Simulation summary

Q: What does r2SCAN+D4 give for skutterudite CeRu4Sb12?
A: The mean atomic volume is 23.6 Å³/atom.

Task: estimate the WC result for tetragonal Cd3BN3 (P4/mmm, no. 123).
Answer: mean atomic volume 13.3 Å³/atom

Task: estimate the PBEsol result for tetragonal Ti6O2N (P42/mnm, no. 136).
Answer: mean atomic volume 12.0 Å³/atom

Q: What does PBEsol give for hexagonal In3V2NiSe6 (P-62m, no. 189)?
A: The mean atomic volume is 21.4 Å³/atom.

Q: What does r2SCAN+D3(BJ) give for monoclinic Ga2Te2Se (Cm, no. 8)?
A: The mean atomic volume is 29.8 Å³/atom.

Task: estimate the TM result for tetragonal CdZr2Mo (P4/mmm, no. 123).
Answer: mean atomic volume 20.0 Å³/atom

Q: What does r2SCAN give for tetragonal TmIr2P2 (P4/nmm, no. 129)?
A: The mean atomic volume is 15.8 Å³/atom.

Task: estimate the OFR2 result for scheelite-type barium tungstate (I41/a symmetry prior to optimization).
Answer: mean atomic volume 16.4 Å³/atom

Q: What does r2SCAN+rVV10 give for orthorhombic Au4I3Cl (Cmm2, no. 35)?
A: The mean atomic volume is 30.0 Å³/atom.

As measured, SbCl5 (P63/mmc) has a volume of 32.43 Å³/atom (diffraction).
Task: estimate the rev-vdW-DF2 result for hexagonal antimony pentachloride (SbCl5) (P63/mmc, no. 194).
Answer: mean atomic volume 31.4 Å³/atom

Task: estimate the HSE06 result for monoclinic SnGe (C2/m, no. 12).
Answer: mean atomic volume 28.7 Å³/atom

Task: estimate the LDA result for monoclinic Cs2AuCuTe2 (C2/m, no. 12).
Answer: mean atomic volume 35.5 Å³/atom

Task: estimate the HSEsol result for tetragonal HfIn2 (P4/mmm, no. 123).
Answer: mean atomic volume 22.8 Å³/atom

As measured, Bi2GeTe4 (R-3m) has a volume of 29.61 Å³/atom (diffraction).
Task: estimate the vdW-DF-cx result for rhombohedral Bi2GeTe4 (R-3m, no. 166).
Answer: mean atomic volume 31.6 Å³/atom

Q: What does r2SCAN give for monoclinic BaNb2N4 (Cc, no. 9)?
A: The mean atomic volume is 19.3 Å³/atom.

Q: What does PBEsol give for Fe5Ga (C2/m) (spins ferromagnetic)?
A: The mean atomic volume is 11.5 Å³/atom.

Q: What does r2SCAN+rVV10 give for PHF4 (Cmcm)?
A: The mean atomic volume is 11.9 Å³/atom.

Q: What does r2SCAN+D3(BJ) give for trigonal Zr2TiVS8 (P-3m1, no. 164)?
A: The mean atomic volume is 20.5 Å³/atom.

Q: What does r2SCAN+rVV10 give for rhombohedral Ba2CuAg (R3m, no. 160)?
A: The mean atomic volume is 37.9 Å³/atom.

When LaRhO3 (Pnma) is measured, the volume is 12.43 Å³/atom (294 K, diffraction).
Task: estimate the r2SCAN result for orthorhombic lanthanum rhodate (LaRhO3) (Cmcm, no. 63).
Answer: mean atomic volume 12.3 Å³/atom

Q: What does r2SCAN give for cubic Li3NbS4 (I-43m, no. 217)?
A: The mean atomic volume is 17.2 Å³/atom.

Q: What does r2SCAN give for cubic TiFeRhAl (F-43m, no. 216)?
A: The mean atomic volume is 13.0 Å³/atom.

Q: What does optB88-vdW give for Pd2In3 (P-3m1)?
A: The mean atomic volume is 21.0 Å³/atom.

Task: estimate the r2SCAN result for Li5IrZn2 (Pbam).
Answer: mean atomic volume 14.5 Å³/atom

Task: estimate the r2SCAN+U result for Fe2Al9Si4O24 (C2/m).
Answer: mean atomic volume 9.4 Å³/atom

Task: estimate the r2SCAN+rVV10 result for orthorhombic Y3BiSb2 (Immm, no. 71).
Answer: mean atomic volume 30.1 Å³/atom

Task: estimate the PBEsol result for hexagonal LaPd2Ga (P63/mmc, no. 194).
Answer: mean atomic volume 19.9 Å³/atom

Task: estimate the WC result for Na2ZnSnSe4 (I-42m) (at 4 GPa).
Answer: mean atomic volume 21.2 Å³/atom

Q: What does r2SCAN+rVV10 give for orthorhombic CeTbSe2S (Cmcm, no. 63)?
A: The mean atomic volume is 25.9 Å³/atom.

Q: What does HSE06 give for monoclinic Ca5In (C2/m, no. 12)?
A: The mean atomic volume is 38.2 Å³/atom.

Q: What does r2SCAN give for tetragonal Co2PtGa3 (P4/mmm, no. 123)?
A: The mean atomic volume is 12.6 Å³/atom.

Task: estimate the r2SCAN result for WFe2Rh5 (I4/mmm).
Answer: mean atomic volume 13.6 Å³/atom